Task: estimate the r2SCAN meta-GGA result for Ni₂Mo₃O₈ (P6₃mc) ((0001) plane strained biaxially by -1%) (remark: doubtful: this method may have relaxed the cell to another structure than the given one).
Answer: unit cell dimension a 5.697 Å, unit-cell parameter c 10.23 Å, ρ_calc 6.158 g/cc, mean nearest-neighbour (NN) spacing 1.947 Å, shortest center-to-vertex distance in the O coordination polyhedron 1.849 Å and longest O–neighbour distance in the first coordination sphere 2.148 Å
Experimentally, unstrained Ni2Mo3O8 (P63mc) has a = 5.757, c = 9.88 Å (300 K, powder diffraction).

Q: What does r²SCAN+D3(BJ) give for C₆H₈O₄ (P1) (under an applied pressure of 4 GPa)?
A: The unit cell dimension a is 4.176 Å, the b is 4.186 Å, the unit-cell parameter c is 7.718 Å, the ρ_calc is 1.811 g/cc and the mean nearest-neighbour (NN) spacing is 1.092 Å.